PBEsol+DMFT predicts that Co3HoB2 (space group No. 191) has an electronic heat capacity coefficient γ of 8.808 mJ/(mol K²).
r²SCAN predicts that ordered YIn0.5Al0.5 (space group No. 123) has an energy above hull of 75 meV/atom, a cohesive energy of 4.07 eV/atom, a states at Fermi level of 0.41 per eV per atom, an unenhanced Sommerfeld coefficient of 1.96 mJ/(mol K²) and a density of 5.32 g/cm³.
In experiments on CuInSe2 (I-42d), the standard entropy is 158.2 J/(mol K) (298.15 K, adiabatic calorimetry). r2SCAN+rVV10 gives CuInSe2 (space group P-4m2) a vibrational entropy (50 K) of 27.2 J/(mol K), a vibrational entropy (100 K) of 65.2 J/(mol K), a vibrational entropy (200 K) of 122.0 J/(mol K), a vibrational entropy (298 K) of 159.2 J/(mol K), a vibrational entropy (600 K) of 227.6 J/(mol K) and a vibrational entropy (1000 K) of 278.0 J/(mol K).
PBEsol+DMFT predicts that a (0 0 1)-oriented AgV4Te8 surface (space group No. 216) (5.4 Å film) has an electronic heat capacity coefficient γ of 183.3 mJ/(mol K²).
r²SCAN predicts that InAuPd4 (space group No. 12) has an energy above hull of 17 meV/atom, a cohesive energy of 4.06 eV/atom, a states at Fermi level of 0.37 per eV per atom, an unenhanced Sommerfeld coefficient of 5.16 mJ/(mol K²), a density of 12.74 g/cm³ and a formation energy with spin-orbit coupling of -0.358 eV/atom.
r²SCAN predicts that TlAgV2O6 (space group C2/c) has a vibrational entropy (50 K) of 51 J/(mol K), a vibrational entropy (100 K) of 114 J/(mol K), a vibrational entropy (200 K) of 211 J/(mol K), a vibrational entropy (298 K) of 283 J/(mol K), a vibrational entropy (600 K) of 433 J/(mol K) and a vibrational entropy (1000 K) of 553 J/(mol K).
r²SCAN predicts that Rh6HfSi4 (space group No. 187) has an energy above hull of 0.0 meV/atom, a cohesive energy of 6.19 eV/atom, a states at Fermi level of 0.33 per eV per atom, an unenhanced Sommerfeld coefficient of 8.5 mJ/(mol K²), a density of 9.79 g/cm³ and a formation energy with spin-orbit coupling of -0.940 eV/atom.
r²SCAN predicts that Ca4Si2O7F2 (space group P21/c) has an isochoric heat capacity (50 K) of 38 J/(mol K), an isochoric heat capacity (100 K) of 118 J/(mol K), an isochoric heat capacity (200 K) of 225 J/(mol K), an isochoric heat capacity (298 K) of 278 J/(mol K), an isochoric heat capacity (600 K) of 339 J/(mol K) and an isochoric heat capacity (1000 K) of 360 J/(mol K).
r²SCAN gives AlGaCu2S4 (space group No. 121) a vibrational entropy (50 K) of 21.6 J/(mol K), a vibrational entropy (100 K) of 68.8 J/(mol K), a vibrational entropy (200 K) of 156.0 J/(mol K), a vibrational entropy (298 K) of 222.4 J/(mol K), a vibrational entropy (600 K) of 352.8 J/(mol K) and a vibrational entropy (1000 K) of 452.0 J/(mol K).
r²SCAN predicts that InCdPSe (space group No. 160) has a lowest optical phonon at the zone centre (negative if imaginary) of 43.33 cm⁻¹, a mean linear thermal expansion coefficient at 300 K of 5.179 10⁻⁶/K, a mean Grüneisen parameter at 300 K of 0.650, a heat capacity at constant pressure at 300 K of 93.68 J/(mol K) and an entropy at 298.15 K of 147.88 J/(mol K).
r²SCAN gives AgIn5Ga4 (space group P4/mmm) an energy above hull of 107 meV/atom, a cohesive energy of 2.53 eV/atom, a states at Fermi level of 0.42 per eV per atom, an unenhanced Sommerfeld coefficient of 9.9 mJ/(mol K²) and a density of 7.32 g/cm³.
r²SCAN predicts that BiBa5Po4O15 (space group No. 12) has an energy above hull of 0.0 meV/atom, a cohesive energy of 4.51 eV/atom, a states at Fermi level of 0.08 per eV per atom, an unenhanced Sommerfeld coefficient of 4.8 mJ/(mol K²), a density of 7.71 g/cm³ and a formation energy with spin-orbit coupling of -1.840 eV/atom.
PBEsol+DMFT gives MgSiCo2 (space group No. 225) an electronic heat capacity coefficient γ of 4.544 mJ/(mol K²).
r2SCAN+rVV10 predicts that GaSCl (space group No. 31) has a vibrational entropy (50 K) of 12.0 J/(mol K), a vibrational entropy (100 K) of 33.3 J/(mol K), a vibrational entropy (200 K) of 68.1 J/(mol K), a vibrational entropy (298 K) of 93.6 J/(mol K), a vibrational entropy (600 K) of 142.8 J/(mol K) and a vibrational entropy (1000 K) of 180.3 J/(mol K).
r²SCAN predicts that PdNi3Ti8 (space group No. 123) has an energy above hull of 2 meV/atom, a cohesive energy of 4.95 eV/atom, a states at Fermi level of 0.66 per eV per atom, an unenhanced Sommerfeld coefficient of 18.7 mJ/(mol K²) and a density of 6.21 g/cm³.
a learned potential, harmonic, on a structure that the potential relaxed and DFT didn't predicts that CrY2O6 (space group No. 121) has a ratio of the lowest phonon gap's upper edge to its lower (1 if there is no gap) by a learned potential of 1.5, a zero-point energy by a learned potential of 69.5 meV per atom and a vibrational entropy at 298 K by a learned potential of 186.3 J/(mol K).
PBEsol+DMFT predicts that a (1 1 0)-oriented NiScMg surface (space group No. 123) (4.5 Å film) has an electronic heat capacity coefficient γ of 5.223 mJ/(mol K²).
r²SCAN predicts that caesium iodate (CsIO3) (space group No. 31) has an isochoric heat capacity (50 K) of 45.0 J/(mol K), an isochoric heat capacity (100 K) of 69.5 J/(mol K), an isochoric heat capacity (200 K) of 91.0 J/(mol K), an isochoric heat capacity (298 K) of 102.5 J/(mol K), an isochoric heat capacity (600 K) of 117.0 J/(mol K) and an isochoric heat capacity (1000 K) of 121.5 J/(mol K).
As measured, AlCu3 (phase not stated) has a heat capacity of 97.24 J/(mol K) (290 to 373 K, mean over 17-100 C). r²SCAN gives D03 AlCu3 an isochoric heat capacity (50 K) of 25.6 J/(mol K), an isochoric heat capacity (100 K) of 58.0 J/(mol K), an isochoric heat capacity (200 K) of 84.8 J/(mol K), an isochoric heat capacity (298 K) of 92.4 J/(mol K), an isochoric heat capacity (600 K) of 98.0 J/(mol K) and an isochoric heat capacity (1000 K) of 99.2 J/(mol K).
r2SCAN+U gives InNiAg2F8 (space group No. 10) an isochoric heat capacity (50 K) of 76 J/(mol K), an isochoric heat capacity (100 K) of 151 J/(mol K), an isochoric heat capacity (200 K) of 234 J/(mol K), an isochoric heat capacity (298 K) of 265 J/(mol K), an isochoric heat capacity (600 K) of 290 J/(mol K) and an isochoric heat capacity (1000 K) of 296 J/(mol K).
r²SCAN gives ordered Ta2.5Nb0.5C2 (space group No. 12) an energy above hull of 85 meV/atom, a cohesive energy of 8.29 eV/atom, a states at Fermi level of 0.23 per eV per atom, an unenhanced Sommerfeld coefficient of 2.75 mJ/(mol K²), a density of 13.49 g/cm³ and a formation energy with spin-orbit coupling of -0.626 eV/atom.
PBEsol+DMFT predicts that NiCoPt (space group No. 156) has an electronic heat capacity coefficient γ of 71.37 mJ/(mol K²).
r2SCAN+rVV10 gives amorphous La67Hf25Ta8 oxide (remark: a learned potential made the glass) a vibrational entropy at 300 K of 2.95 k_B per atom and a zero-point energy of 55.4 meV/atom.
PBEsol+DMFT gives CoLaMg2Ba (space group No. 123) an electronic heat capacity coefficient γ of 8.880 mJ/(mol K²).
r²SCAN predicts that Ca2Na3TeO6 (space group No. 12) has an energy above hull of 90 meV/atom, a cohesive energy of 4.32 eV/atom, a states at Fermi level of 0.14 per eV per atom, an unenhanced Sommerfeld coefficient of 4.0 mJ/(mol K²), a density of 3.88 g/cm³ and a formation energy with spin-orbit coupling of -2.093 eV/atom.
r²SCAN gives FeRh2 (space group Cmmm) an energy above hull of 60 meV/atom, a cohesive energy of 5.28 eV/atom, a states at Fermi level of 0.92 per eV per atom, an unenhanced Sommerfeld coefficient of 6.51 mJ/(mol K²) and a density of 10.81 g/cm³.
r²SCAN predicts that C14 Be2Mo has a vibrational entropy (50 K) of 0.9 J/(mol K), a vibrational entropy (100 K) of 6.3 J/(mol K), a vibrational entropy (200 K) of 24.3 J/(mol K), a vibrational entropy (298 K) of 42.6 J/(mol K), a vibrational entropy (600 K) of 85.8 J/(mol K) and a vibrational entropy (1000 K) of 122.1 J/(mol K).
r2SCAN+rVV10 predicts that glassy Zr–Sr–O (23.4 at.% Zr, 14.9 at.% Sr and 61.7 at.% O) (remark: a learned potential made the glass) has a vibrational entropy at 300 K of 2.67 k_B per atom and a zero-point energy of 60.4 meV/atom.
r²SCAN predicts that AuRh6Hf5 (space group No. 71) has an energy above hull of 17 meV/atom, a cohesive energy of 6.55 eV/atom, a states at Fermi level of 0.49 per eV per atom, an unenhanced Sommerfeld coefficient of 13.8 mJ/(mol K²), a density of 14.03 g/cm³ and a formation energy with spin-orbit coupling of -0.902 eV/atom.
r²SCAN gives Al2Au4CuLa (space group No. 166) an energy above hull of 72 meV/atom, a cohesive energy of 4.13 eV/atom, a states at Fermi level of 0.34 per eV per atom, an unenhanced Sommerfeld coefficient of 6.40 mJ/(mol K²), a density of 11.44 g/cm³ and a formation energy with spin-orbit coupling of -0.562 eV/atom.
PBEsol+DMFT predicts that Mn5B2 (space group C2/c) (+2% uniaxial strain along [010]) has an electronic heat capacity coefficient γ of 37.401 mJ/(mol K²).
r2SCAN+rVV10 gives glassy GeAsSbTe (atomic ratio Ge:As:Sb:Te = 24:10:8:58) (remark: a learned potential made the glass) a vibrational entropy at 300 K of 5.63 k_B per atom and a zero-point energy of 20.5 meV/atom.